crystal	symmetry	case	functional	remark	result	experiment
LaIrGeSi	Cmcm	-	DFT-r2SCAN	-	imaginary dielectric function ε_2 (interband only) at 3 eV 11; imaginary dielectric function ε_2 (interband only) at 5 eV 9.3	-
InSiTe3	No. 162	-	rev-vdW-DF2	-	volume 31 Å³/atom	-
caesium antimony bromide	No. 164	-	r²SCAN+rVV10 and r²SCAN	-	hole Fröhlich parameter α_h 5.50; effective LO phonon energy ħω_LO 17 meV	-
a-La0.7Nb0.3O1.8/GaN	-	-	r²SCAN with hybrid band edges	a learned potential made the glass	ΔE_v (barrier for holes) 0.629 eV	-
CaMg3Al8	No. 156	-	DFT-r2SCAN	-	shear modulus of elasticity 30.2 GPa; tensile modulus 78.5 GPa; Poisson's ratio 0.30; D_calc 2.38 g/cm3; hydrostatic bulk modulus 65.8 GPa; elastic anisotropy index Aᵁ 0.03	-
Ti2Te3	P21/m	-	r²SCAN+rVV10	-	magnetic moment per atom 0.4 Bohr magnetons per atom	-
LaPd5 on ZnO(0001)	-	-	DFT-r2SCAN	-	interfacial energy γ -0.60 J/m2	-
Sr5Ag2N	No. 69	-	r²SCAN+rVV10	-	exfoliation energy per unit area 43.0 meV/Å^2; energy of exfoliation 215 meV per atom; exfoliation energy for a more favorable stacking order 43.2 meV/Å^2; N(E_F) of the monolayer 0.68 per eV per atom; monolayer work function 2.74 eV	-
Sc2MgAu4Ga	R-3m	-	DFT-r2SCAN	-	EFG tensor eigenvalue V_zz for Sc 0.23 ×10²¹ V/m²; η_Q(Sc) 0.00; absolute value of the nuclear quadrupole coupling constant of scandium 1.23 MHz; Sc NQR frequency ν_NQR (highest line) 0.264 MHz; EFG tensor eigenvalue V_zz for Mg -0.29 ×10²¹ V/m²; η_Q(Mg) 0.00	-
C10H14N2O3	No. 2	-	r²SCAN+rVV10	-	calculated band gap E_g 2.2 eV	-
Sr2MnNbO6	I4/m	-	r²SCAN+U	-	m_e* in the ab plane 0.86 m_e; electron m* (∥ c) 0.29 m_e	-
TlPb2OsO6	No. 14	-	DFT-HSE06	-	calculated spin-resolved band gap (one channel) 0.94 eV	-
Ge4TeSe3	R3m	(11-20) surface	DFT-r2SCAN	-	surface energy 0.3 J/m2	-
calcium manganese diphosphate	No. 2	-	r²SCAN+U and HSE06	-	ε_inf 2.78; ionic dielectric constant 5.77; real part of the refractive index 1.67; birefringence 0.015; sub-gap reflectivity R 0.063; α_e 11.6 Å³ per formula unit	-
Zr3RhGa3Ge2	No. 189	-	DFT-r2SCAN	-	magnetic moment per atom 0.1 Bohr magnetons per atom	-
C12H12Ho2N2O16	No. 2	-	r²SCAN+rVV10	4f levels left out	convex hull distance ΔE_hull 121 meV per atom; D_calc 3.01 g/cm3	-
DyAl3Cl12	No. 151	-	r²SCAN+rVV10	-	splitting of the top two valence bands 0.00 eV	-
ZrNi5P	No. 123	-	DFT-r2SCAN	-	average interband ε₂ between 800 and 2500 nm 35	-
CuMnTeO6	No. 102	-	DFT-r2SCAN	-	calculated band gap with SOC 0.00 eV	-
Li5CuSb2	No. 115	temperature: 300	Boltzmann equation in PET-MAD, on a structure that the potential relaxed and DFT didn't	-	average κ_L at 300 K (MLIP, BTE) 1.25 W/m·K; maximum directional lattice thermal conductivity κ_lat at T = 300 K (BTE with MLIP force constants) 1.29 W/m·K; lattice thermal conductivity along the least conductive direction at 300 K (BTE, machine-learned potential) 1.16 W/m·K; κ_L anisotropy (max/min) at 300 K from the phonon BTE with an ML potential 1.11; κ_L,avg (300 K, isotopically pure, BTE, MLIP) 1.27 W/m·K; average phonon linewidth as a percentage of frequency at 300 K from a BTE calculation with a machine learning potential (MLP) 6.25 %	-
Tl2MnAuBr6	P1	-	r²SCAN+U+rVV10	-	conduction-band effective mass at 10° from [1−10] 1.0 m_e; conduction-band effective mass at 7° from [110] 2.1 m_e; electron effective mass at 7° from c* 2.9 m_e	-
Mg2In2SeS4	No. 164	-	r²SCAN+rVV10	-	rms vibrational amplitude of magnesium in the c direction at 298 K 0.120 Å; u_rms of Mg perpendicular to c at 298 K 0.116 Å; rms vibrational amplitude of indium in the c direction at 298 K 0.119 Å; u_rms of In perpendicular to c at 298 K 0.109 Å; rms vibrational amplitude of selenium in the c direction at 298 K 0.099 Å; u_rms of Se perpendicular to c at 298 K 0.100 Å	-
LaCuSn	No. 194	-	r²SCAN + SOC	The undoped crystal's own electrons and holes change the coefficient by 10 μV/K or more up to 10²⁰ per cm³ at 300 K, up to 10²¹ at 600 K and up to 10²¹ at 900 K, and the second set's often at heavier doping and lower temperature too. Those values, of which some even have their sign reversed, hang on the overlap, and on giving electrons and holes the same relaxation time. r2SCAN can close a real gap. HSE06 gives these bands no gap	ratio of a-axis electrical conductivity to relaxation time at 300 K without doping 100 ×10¹⁸ per Ω m s; ratio of a-axis electrical conductivity to relaxation time at 600 K without doping 100 ×10¹⁸ per Ω m s; ratio of a-axis electrical conductivity to relaxation time at 900 K without doping 100 ×10¹⁸ per Ω m s; relaxation-time-normalized electrical conductivity of the undoped crystal parallel to the c axis at 300 K 27 ×10¹⁸ per Ω m s; relaxation-time-normalized electrical conductivity of the undoped crystal parallel to the c axis at 600 K 29 ×10¹⁸ per Ω m s; relaxation-time-normalized electrical conductivity of the undoped crystal parallel to the c axis at 900 K 35 ×10¹⁸ per Ω m s	-
C2H6PONSCl2	No. 2	-	r²SCAN+rVV10	-	volume 13 Å³/atom	volume = 13.27 Å³/atom (143 K, diffraction)